SOGGA run on Ti3Pd5 (P4/mmm), +2.4% uniaxial strain along [100] finished: density of states within about 0.2 eV of the Fermi level = 0.690 states/eV per atom, energy relative to the unstrained cell = 1.004 meV/atom, uniaxial stress, positive in tension = 0.503 GPa
r2SCAN meta-GGA run on tungsten tetraboride (WB4) (P63/mmc) finished: bulk modulus = 305 GPa; vs experimental value: WB4 (hexagonal hP10, P63/mmc): bulk modulus 262.5 GPa (single crystal, 295 K, single-crystal X-ray diffraction under pressure to 54 GPa)
HSE06 hybrid DFT run on U2S3I2 (C2/m) finished: calculated band gap = 1.02 eV
r2SCAN+D3(BJ) run on MgNbVO2F8 (Cm), +2.4% uniaxial strain along [100] finished: energy relative to the unstrained cell = 1.221 meV/atom, uniaxial stress, positive in tension = 1.103 GPa
r2SCAN meta-GGA run on GdTaO4 (Cmc21) finished: bulk over shear modulus = 1.64, longitudinal sound speed = 5.06 km/s, transverse sound speed = 2.94 km/s, mean sound speed = 3.26 km/s, Debye temperature = 410 K, minimum lattice thermal conductivity = 1.1 W/(m K)
HSE06 hybrid DFT run on Sn3Ge2C (I-4m2) finished: volume = 23.9 Å³/atom
r2SCAN+SOC run on Ba2LaAg5Se6 (C2/m), free holes finished: Seebeck coefficient at 300 K (doping 1e+18 per cm³) = 475 μV/K, Seebeck coefficient at 300 K (doping 1e+19 per cm³) = 281 μV/K, Seebeck coefficient at 300 K (doping 1e+20 per cm³) = 117 μV/K, Seebeck coefficient at 300 K (doping 1e+21 per cm³) = 38 μV/K
r2SCAN meta-GGA run on CaBe2N2 (I4/mcm), at 600 K finished: cubic forces at classical thermal displacements percent of harmonic = 19, four phonon percent of heat carrying phonons scattering = 23, tunnelling percent of conductivity = 9
HSE06+SOC run on BaSrCu2S2F2 (P4mm), electrons finished: highest power factor over relaxation time (300 K) = 8.5 ×10¹⁰ W/(m K² s), highest power factor over relaxation time (600 K) = 18 ×10¹⁰ W/(m K² s), highest power factor over relaxation time (900 K) = 28 ×10¹⁰ W/(m K² s)
r2SCAN+rVV10 run on Sn2As2Te5 (P-3m1), neutral missing As atom, As-rich finished: formation energy = -0.39 eV
r2SCAN+U+rVV10 run on Cs3Tl3VBr8 (R-3m) finished: nearest neighbours (V–Br) = 2.71 Å, nearest neighbours (Tl–Br) = 3.29 Å, nearest neighbours (Cs–Br) = 3.50 Å
r2SCAN+rVV10 run on ThSb3N (P4/nmm) finished: shear modulus = 31 GPa, Young's modulus = 83 GPa
r2SCAN+rVV10 run on TiW2O8 (C2/m) finished: calculated band gap = 2.81 eV
r2SCAN+rVV10 run on alpha-Bi2O2(SeO3) (Aem2), electron self-trapping finished: trapping energy = 0.44 eV, level below conduction band = 2.59 eV, distortion energy = 2.15 eV, hopping barrier = 0.44 eV
r2SCAN+rVV10 run on La6Ir2AsSe3 (C2/m) finished: states at the Fermi level per eV per atom of its element (La 5d) = 0.54, states at the Fermi level per eV per atom of its element (La 4f) = 0.056, states at the Fermi level per eV per atom of its element (Ir 5d) = 0.067, states at the Fermi level per eV per atom of its element (As 4s) = 0.002, states at the Fermi level per eV per atom of its element (As 4p) = 0.043, states at the Fermi level per eV per atom of its element (Se 4p) = 0.095
HSE06 hybrid DFT run on Rb2KLiBr4 (Imma) finished: calculated band gap = 5.36 eV